Calculated properties

At the r2SCAN+rVV10 level, the (11-20) surface of MgHgTe2 (space group R3m) shows a surface ionization energy of 5.51 eV.
According to r2SCAN, BH6KMg (space group Cmcm) has a formation energy of -0.32 eV per atom.
According to r2SCAN+rVV10 shifted to the HSE06 gap, Br7CuRb2 (space group I4/mmm) has a refractive index at long wavelengths of 2.86, an electronic permittivity of 8.20, a birefringence at long wavelengths of 0.457, a birefringence at 589 nm of 2.174 and an onset of direct absorption at 1 per μm of 1.11 eV.
According to r2SCAN, CaCu7Ni5 (space group Imm2) has a volume of 12.4 Å³ per atom.
According to PBEsol, In2N3Sc (space group P-3m1) (-1.5% biaxial strain in the (0001) plane) has a lowest optical phonon at the zone centre (negative if imaginary) of 110.2 cm⁻¹, a mean lattice thermal conductivity at 300 K of 13.16 W/(m K), a lattice thermal conductivity across the c axis at 300 K of 13.74 W/(m K), a lattice thermal conductivity along the c axis at 300 K of 12.00 W/(m K) and a mean lattice thermal conductivity at 300 K with a single isotope of each element of 13.17 W/(m K).
According to r2SCAN, CuGaY (space group Pnma) has a field gradient Vzz (Ga) of 6.87 ×10²¹ V/m², a field gradient's asymmetry (Ga) of 0.07, a quadrupole coupling size (Ga) of 28.4 MHz and a highest NQR line (Ga) of 14.2 MHz.
At the r2SCAN level, Cr3KS5 (space group C2/m) shows a nearest neighbours (Cr–S) of 2.34 Å and a nearest neighbours (K–S) of 3.19 Å.
According to HSE06+D3(BJ), Br_S (site 2 of 3) in In2S3 (diindium trisulfide) (space group Pbam) (1 in 24) has a calculated widest gap near the Fermi level of 1.994 eV and a calculated gap between filled and empty levels of 0.000 eV. Experimentally, undoped In2S3 (I41/amd) has a band gap of 2.12 eV (powder, optical characterisation).
According to r2SCAN, MnPd6Sb (space group P4/mmm) has a mean Bader basin volume (Mn) of 11.2 Å³, a mean Bader basin volume (Pd) of 16.1 Å³ and a mean Bader basin volume (Sb) of 16.6 Å³.
According to r2SCAN, PPd5Ti (space group P4/mmm) has a field gradient Vzz (Ti) of 1.42 ×10²¹ V/m², a field gradient's asymmetry (Ti) of 0.00, a quadrupole coupling size (Ti) of 8.48 MHz, a highest NQR line (Ti) of 1.82 MHz, a field gradient Vzz (P) of 2.51 ×10²¹ V/m² and a field gradient's asymmetry (P) of 0.00.
According to r2SCAN shifted to the HSE06 gap, CaGa4O8Sr (space group Imm2) has a refractive index at long wavelengths of 1.76, an electronic permittivity of 3.08, a refractive index at 589 nm of 1.78, a birefringence at long wavelengths of 0.042, a birefringence at 589 nm of 0.046 and a Abbe number of 39.
At the r2SCAN level, Co8Pt (space group I4/mmm) shows a log moment slope with log volume of 0.46 and a hydrostatic bulk modulus of 197 GPa.
According to r2SCAN+U+rVV10, CaCl6CoRb2 (space group R-3m) has a nearest neighbours (Co–Cl) of 2.44 Å, a nearest neighbours (Ca–Cl) of 2.67 Å and a nearest neighbours (Rb–Cl) of 3.60 Å.
At the r2SCAN+rVV10 level, Pm-3m NdZn(100) on Pnma NiGe(001) shows a work of separation of 2.83 J/m², a shortest distance across of 2.74 Å and a contact potential of -1.62 eV.
At the r2SCAN with HSE06 band edges level, C_O in Sn2O(SO4) (ditin(II) oxide sulfate) (space group P-42_1c) (site 8e at 0.17 0.19 0.65) shows a unpaired electrons (charge +4) of 0.00, a unpaired electrons (charge +2) of 0.00, a unpaired electrons (charge +1) of 1, a unpaired electrons (charge -1) of 1 and a unpaired electrons (charge -2) of 0.00.
According to r2SCAN with spin–orbit coupling, negative charge carriers (e⁻) in La4N2Se3 (space group C2/c) has a highest power factor over relaxation time (300 K) of 8.6 ×10¹⁰ W/(m K² s), a highest power factor over relaxation time (600 K) of 16 ×10¹⁰ W/(m K² s) and a highest power factor over relaxation time (900 K) of 21 ×10¹⁰ W/(m K² s).
At the PBEsol level, BaGe2IrPt (space group I-4m2) shows a density of states within about 0.2 eV of the Fermi level of 0.429 states/eV per atom.
According to r2SCAN+rVV10 with HSE06 band edges, H_i in CuAlBr4 (cuprous aluminum tetrabromide) (space group P-42c) (in the growth that favours it most) has a formation energy with Fermi level at valence band top (charge +1) of 0.96 eV, a formation energy with Fermi level at valence band top (charge 0) of 2.00 eV and a formation energy with Fermi level at valence band top (charge -1) of 3.89 eV.
According to HSE06, Zn_In (site 5 of 5) in AlIn5N4P2 (space group P3m1) (5% Zn) has a density of states within about 0.4 eV of the Fermi level of 0.071 states/eV per atom.
At the PET-MAD-S 1.6 (machine-learned potential) level, Sc2Se2SnTe2 (space group Imm2) shows a lowest optical phonon at the zone centre (negative if imaginary) of -62.70 cm⁻¹.
At the a dielectric-dependent hybrid with spin–orbit coupling level, a SrSnxGe1−xO3 (x = 0.25)/LaxBi1−xGaO3 (x = 0.5) heterostructure on SrTiO3(001) shows a hole barrier from the first layer into the second of -0.681 eV, a calculated first layer's gap of 2.985 eV and a calculated second layer's gap of 4.110 eV.
According to PET-OMat-S (machine-learned potential), B6Nb2Sc (space group P6/mmm) has a volume of 9.4 Å³ per atom.
According to r2SCAN, CInTaTi (space group P-3m1) has a unscreened plasma energy of free electrons of 2.88 eV, a least unscreened plasma energy over polarisations of 1.35 eV, a lowest plasmon of 16.63 eV, a sunlight absorbed by an opaque piece of 47 %, a daylight through a 10 nm film of 25 % and a width of hyperbolic range of 0.00 eV.
At the r2SCAN level, Sc2Ni3Ru (space group P63/mmc) shows a magnetic moment of 0.08 μB per atom.
At the r2SCAN level, Sc2ZnSn (space group P4/mmm) shows a mean spins with what they induce (Sc) of 0.48 μB.
At the HSE06 level, CdSb2O6 (space group Pnma) shows a calculated least direct gap of 3.14 eV and a calculated band gap with spin-orbit coupling of 3.07 eV. As measured, CdSb2O6 (P-31m) has an optical gap of 3.48 eV (at an unstated temperature, from a diffuse-reflectance Tauc plot, on a powder).
According to r2SCAN, Cu2GeSSe2 (space group Cmc2_1) has a gap slope with pressure of 43.9 meV/GPa, a calculated gap slope with log volume of -3.12 eV, a calculated least direct gap slope with log volume of -3.12 eV and a hydrostatic bulk modulus of 71.0 GPa.
At the r2SCAN+rVV10 level, W3Te4Se2 (space group P3m1) shows a nearest neighbours (W–Se) of 2.56 Å and a nearest neighbours (W–Te) of 2.71 Å.
According to PET-OMAD-S+D3(BJ) (machine-learned potential), C4Ge3Si (space group P-43m) has a volume of 11.3 Å³ per atom.
According to r2SCAN, AgTi4S8 (space group R-3m) has a shear modulus of 16.4 GPa, a Young's modulus of 44.0 GPa, a Poisson ratio of 0.34, a density of 3.45 g/cm³, a hydrostatic bulk modulus of 37.9 GPa and a universal anisotropy index of 23.
According to r2SCAN, C2GaMo4Sn (space group P-6m2) has a permittivity at 633 nm (ε1) of -5.8 and a permittivity at 633 nm (ε2) of 20.
According to r2SCAN, CuFeSb (space group P4/nmm) has a site moments (Fe) of 2.82 μB and a site moments (Sb) of -0.06 μB. Measurements on it find an ordered moment of 1.5 μB (for Fe, neutron powder diffraction).